First-principles data

Within r²SCAN+rVV10 shifted to the HSE06 gap, Ba4AsPO [Cmcm, No. 63] is found to have an index of refraction along a at a wavelength of 589 nm of 3.08, a n (E ∥ b, λ = 589 nm) of 3.21 and a refractive index n in the crystallographic c direction at λ = 589 nm of 3.07. A small electron polaron in Sc11Nb3O24 [P1, No. 1] was studied in r2SCAN, where its E_ST equals 0.71 eV, its E_c − E_t equals 1.53 eV and its lattice deformation energy equals 0.82 eV. MnAl [Pm-3m, No. 221] ((111) in-plane biaxial strain of +2%) was studied in PBEsol, where its DOS near E_F (about ±0.2 eV) equals 1.050 states/eV per atom, its avg. Fermi velocity v_F equals 2.534 10⁵ m/s, its spin polarization near the Fermi level equals -81.33 %, its highest spin magnetic moment among all atomic sites equals 1.857 Bohr magnetons, its strain-induced change in total energy equals 9.981 meV atom⁻¹ and its average in-plane stress (tensile positive) equals 6.348 GPa. Experimentally, unstrained MnAl (τ, P4/mmm) has an ordered moment of 1.94 μB (for Mn). MoSe3 [P2_1/c, No. 14] was studied in PBEsol, where its DOS near E_F (about ±0.4 eV) equals 0.440 states/eV per atom. CsPrCdSe3 [Cmcm, No. 63] was studied in r²SCAN+rVV10, where its V/N equals 32.8 A^3/atom. When it is measured, the volume is 32.43 Å³/atom (153 K, diffraction). Ba3In2Al3 [P6_3/mmc, No. 194] was studied in r2SCAN, where its computed band gap E_g equals 0.00 eV. Within r²SCAN+rVV10 shifted to the HSE06 gap, RbMgNpTe3 [Cmcm, No. 63] is found to have a computed excess of the optical onset over the energy gap of 0.19 eV and an ideal solar cell efficiency η (thickness L = 0.5 μm, direct absorption) of 22.0 %. Mg2Ag3 [C2/m, No. 12] was studied in r2SCAN, where its D(E_F) equals 0.26 per eV per atom. Within r2SCAN, HfZrNi2Au [Cmmm, No. 65] is found to have a cell length a of 9.842 Å, a b-axis length of 9.860 Å, a c-axis length of 3.295 Å, a crystallographic density D_x of 12.13 g cm⁻³, a ⟨d_NN⟩ of 2.567 Å and a shortest center-to-vertex distance in the Hf coordination polyhedron of 2.587 Å. ZnB6N6 [P-62m, No. 189] was studied in r2SCAN, where its magnetization M equals 0.00 Bohr magnetons per atom. CaMnGeO4 [Pnma, No. 62] was studied in r²SCAN+U and HSE06, where its electronic part of the relative permittivity (ε_el) equals 3.12, its ionic dielectric constant ε_ion equals 5.38, its n equals 1.77, its linear birefringence equals 0.094, its sub-gap reflectivity R equals 0.077 and its electronic polarisability equals 9.33 Å³ per formula unit. A (0001)-oriented surface of Fe6Ga [R-3m, No. 166] was studied in r2SCAN, where its surface formation energy equals 2.24 J m-2.